Simulation summary

Crystal & Space group & experiment & Functional & Remark & Volume [Å³ per atom] \\
\hline
Pd$_3$La$_2$GeSi$_4$ & No. 115 & - & r2SCAN & - & 19 \\
Ta2MoMn & Pmma & - & r2SCAN & - & 15 \\
Bi$_3$CuCo & No. 186 & - & vdW-DF-C09 & - & 23 \\
NiLaO$_3$ & No. 167 & volume 11.25 Å³/atom (diffraction) & PBEsol & - & 11 \\
BiCdO2Cl & P21/m & volume 18.65 Å³/atom (293 K, diffraction) & BLYP & it relaxed far from the starting structure & 23 \\
Ga$_2$ZnRh$_4$Fe & No. 123 & - & r2SCAN & - & 13 \\
Sn$_5$S & No. 51 & - & r²SCAN+rVV10 & - & 34 \\
tetragonal BiOCl & P4/nmm & volume 18.59 Å³/atom (diffraction) & rev-vdW-DF2 & - & 19 \\
Al$_8$Rh$_4$Hf$_3$ & No. 225 & - & r2SCAN & - & 16 \\
CrSO$_6$ & No. 123 & - & CHGNet 0.3.0 (machine-learned potential) & - & 11 \\
C$_{16}$H$_{19}$I$_3$N$_2$ & No. 12 & - & r²SCAN+rVV10 & - & 12 \\
PtRhSb$_6$ & No. 12 & - & r²SCAN+rVV10 & - & 26 \\